Calculated properties

We ran r2SCAN+rVV10 on K2Sb2Se3S (space group P1) and found that its incompressibility is 19 GPa.
When Pm-3n V3Sb(100) on Cmce KO(110) is calculated with r2SCAN+rVV10 with HSE06 band edges (remark: this method failed a lab check: a barrier's change between two metals on one substrate), the Schottky barrier to the conduction band is 0.97 eV and the Schottky barrier to the valence band is 3.26 eV.
When double perovskite strontium yttrium tantalate is calculated with DFT-r2SCAN, the hole effective mass along the a axis is 5.6 m0, the effective mass of holes along c* is 6.9 m0 and the mh* along b is 8.6 m0.
We ran r2SCAN+rVV10 on Cs2ZrIBr5 (space group I4mm) and found that its effective mass of electrons is 1.80 m0.
We ran rVV10 on Zn2Al2Se5 (space group P-3m1) and found that its incompressibility is 42 GPa.
We ran r2SCAN+rVV10 on K3PrBi2Se6 (space group C2/m) and found that its valence-band separation Ev1 − Ev2 is 0.10 eV.
When the Y2Ni3Si5(101) surface (space group Ibam) (no spin) is calculated with DFT-r2SCAN, the vacuum work function is 4.14 eV.
We ran DFT-r2SCAN on Sr4(CN2)N2 (space group Pnma) and found that its Fröhlich polaron constant α of conduction electrons is 2.05, its conduction-band polaron binding energy is 83 meV, its m*_pol (electron) is 0.68 m0, its Fröhlich polaron coupling constant for holes is 8.18 and its mean longitudinal optical phonon energy is 39 meV.
When silver aluminum sulfide (space group P3m1) (+1.5% shear strain between [1-100] and [0001]) is calculated with TPSS, the computed minimum direct band gap is 2.047 eV. Measurements on unstrained AgAlS2 (I-42d) find a band gap of 3.13 eV (single crystal, room-temperature gap).
When RuRhPt6 (space group C2/m) is calculated with DFT-r2SCAN, the saturation magnetisation μ_0M_s is 0.27 T and the degree of spin polarisation at the Fermi energy is 29 %.
We ran r2SCAN+rVV10 on Y6BiSb3Te2 (space group C2/m) and found that its stiffness coefficient c46 is -9.9 GPa.
We ran DFT-r2SCAN on Mg3SnSTe2Se (space group Cm) and found that its strong-absorption onset (α = 10 μm⁻¹) is 2.024 eV, its reflectivity at 589 nm is 39.47 %, its n at 589 nm is 4.242, its optical constant k at λ = 589 nm is 0.746, its n at 193 nm is 1.828 and its optical constant k at λ = 193 nm is 2.088.
We ran DFT-r2SCAN on La2IrPdGe4 (space group Amm2) and found that its elastic shear modulus is 42.4 GPa, its modulus of elasticity is 112 GPa, its Poisson ratio (ν) is 0.32, its calculated density is 8.57 g/cc, its modulus of hydrostatic compression is 104 GPa and its universal elastic anisotropy (AU) is 0.19.
When Y4MgAg2Zn (space group R-3m) is calculated with DFT-r2SCAN, the σ_abs/V for a small spherical nanoparticle in water at λ = 400–700 nm is 23 μm²/μm³ and the σ_abs/V for a small spherical nanoparticle in water at λ = 700–1350 nm is 8.7 μm²/μm³.
When SrAg2Zn (space group Pnma) is calculated with DFT-r2SCAN, the Sr 4d projected DOS at the Fermi level (states/eV per Sr atom) is 0.68, the Ag 4d projected DOS at the Fermi level (states/eV per Ag atom) is 0.033 and the Zn 3d projected DOS at the Fermi level (states/eV per Zn atom) is 0.006.
We ran DFT-r2SCAN on ScPd2Ga2 (space group Pmmn) and found that its σ_abs/V for a small spherical nanoparticle in water at λ = 400–700 nm is 21 μm²/μm³ and its σ_abs/V for a small spherical nanoparticle in water at λ = 700–1350 nm is 5.8 μm²/μm³.
We ran DFT-PBEsol on NpH2 (space group Fm-3m) (remark: not the ground state) and found that its magnetization M is 1.28 μ_B/atom.
We ran DFT-r2SCAN on Y3ZnIn3 (space group C2/m) and found that its ⟨V_Bader⟩(Y) is 18.7 Å3, its ⟨V_Bader⟩(Zn) is 22.2 Å3 and its ⟨V_Bader⟩(In) is 34.1 Å3.
We ran DFT-PBEsol on SrCdSi (space group P63/mmc) (on the lattice of SrZnSi) and found that its N(E) within ~0.2 eV of EF is 0.344 states/eV per atom.
We ran SevenNet-0 (machine-learned potential) on CaFe2Al3 (space group P4/mmm) and found that its softest optical mode frequency at q = 0 (negative if unstable) is 109.6 cm⁻¹.
We ran HSE06+D3(BJ) on ZrV3S5Te3 (space group P3m1) and found that its magnetization M is 0.27 μ_B/atom.
We ran r2SCAN+rVV10 with HSE06 band edges on a sulfur-site vacancy (V_S) in tungsten sulfoselenide (space group P-6m2) and found that its full width at half maximum of the emission band at 300 K for hole capture at charge -1 is 0.17 eV.
We ran DFT-r2SCAN on Zr4InSi (space group P4/mcc) and found that its ⟨V_Bader⟩(Zr) is 19.5 Å3, its ⟨V_Bader⟩(In) is 26.1 Å3 and its ⟨V_Bader⟩(Si) is 22.8 Å3.
When NaPbMnCl6 (space group C2) is calculated with r2SCAN+U+rVV10, the hole effective mass at 14° from [10−1] is 0.67 m0, the mh* along b is 0.99 m0 and the hole effective mass at 20° from [101] is 1.9 m0.